Computed values

Formula & Space group & System & Functional & Average volume per atom [Å3/atom] & experimental value \\
\hline
orthorhombic Ba$_3$P & Cmcm & - & r²SCAN+rVV10 & 42.4 & - \\
hexagonal MgTi$_5$ & P$\bar{6}$m2 & P = 5 GPa & MS-PBEl & 17.3 & - \\
monoclinic SnSe (stannous selenide) & P2$_1$/m & - & r²SCAN+rVV10 & 26.8 & SnSe (Fm-3m): volume = 27.27 Å³/atom (diffraction) \\
tetragonal In$_2$Ti$_2$ZnZr & I4/mmm & - & HSE06 & 18.8 & - \\
cubic La$_3$LiN & Pm$\bar{3}$m & - & r²SCAN+rVV10 & 27.2 & - \\
Be2SnPbAs4 & I-4 & - & PET-MAD-S 1.6 (machine-learned potential) & 22.8 & - \\
orthorhombic B$_2$Nb$_2$Ru$_5$Y & Cmmm & - & r²SCAN & 13.9 & - \\
tetragonal Al$_2$CNY$_6$ & P4/mmm & - & PBEsol & 21.9 & - \\
orthorhombic Al$_3$As$_3$Ga$_4$Sb$_4$ & Imm2 & - & LDA & 25.6 & - \\
monoclinic Ca$_5$Si$_4$ & C2/m & - & r²SCAN & 24.9 & - \\
trigonal CNTa$_6$ & P$\bar{3}$1c & - & r²SCAN & 14.9 & - \\
monoclinic As$_2$Se$_3$ (diarsenic triselenide) & C2/m & +1.5% uniaxial deformation along [100] & rVV10 & 25.3 & unstrained As2Se3 (C2/m): volume = 23.13 Å³/atom (diffraction) \\
tetragonal CaO$_2$ (calcium dioxide) & I4/mmm & P = 4 GPa & PBEsol & 11.3 & - \\
monoclinic Be$_2$O$_{10}$P$_3$Rb & C2/c & - & r²SCAN & 13.2 & volume = 13.11 Å³/atom (diffraction) \\
orthorhombic Cd$_3$Mg$_2$S$_3$Se$_2$ & Imm2 & - & r²SCAN & 25.6 & - \\
hexagonal Pd2Ge & P-62m & - & HSE06+D3 & 14.2 & - \\
tetragonal C$_4$Ti$_4$W & I4/m & - & r²SCAN & 11.2 & - \\
AlB2-type scandium diboride & - & - & HSE06+D3 & 9.6 & volume = 10.08 Å³/atom (diffraction) \\
hexagonal B$_3$CaNa$_2$Si$_3$ & P6$_3$/mcm & - & r²SCAN & 15.7 & - \\
orthorhombic Cu$_8$GeS$_6$ & Pna2$_1$ & - & r²SCANh & 16.3 & Cu8GeS6 (Pmn21): volume = 16.15 Å³/atom (293 K, diffraction) \\
3R-niobium(IV) selenide & - & - & r²SCAN+D3(BJ) & 22.0 & volume = 21.62 Å³/atom (diffraction) \\
rhombohedral TaSe$_2$ (tantalum(IV) selenide) & R$\bar{3}$m & -1.5% uniaxial deformation along [11$\bar{2}$0] & HSE06+D3(BJ) & 20.5 & unstrained TaSe2 (P63/mmc): volume = 21.75 Å³/atom (diffraction) \\
CaZnGe & P63/mmc & - & r²SCAN & 21.6 & - \\
rhombohedral BBr$_2$Cd$_2$O$_3$Rb & R32 & - & SevenNet-l3i5 (machine-learned potential) & 29.0 & - \\